formula, space group, experiment, functional, result
KMn2N2, I4/mmm, -, r2SCAN meta-GGA, shear modulus 23 GPa; Young's modulus 60 GPa
O3RuSr, R-3c, "O3RuSr (Pnma): shear modulus 60.1 GPa (sound velocities), Young's modulus 161 GPa (sound velocities), Poisson's ratio 0.343 (polycrystal, 97% dense, ultrasonic pulse-echo); O3RuSr (orthorhombic, Pnma): density 6.484 g/cm³", r2SCAN meta-GGA, shear modulus 69.2 GPa; Young's modulus 185 GPa; Poisson ratio 0.34; density 6.48 g/cm³; universal anisotropy index 0.25
BCl4K, P21/m, -, r2SCAN+rVV10, shear modulus 4.9 GPa; Young's modulus 13.0 GPa; Poisson ratio 0.33; density 2.01 g/cm³; hydrostatic bulk modulus 12.1 GPa; universal anisotropy index 3.7
GeScTa, P4/nmm, -, r2SCAN meta-GGA, shear modulus 52.6 GPa; Young's modulus 139 GPa; Poisson ratio 0.32; density 8.72 g/cm³; hydrostatic bulk modulus 127 GPa; universal anisotropy index 5.9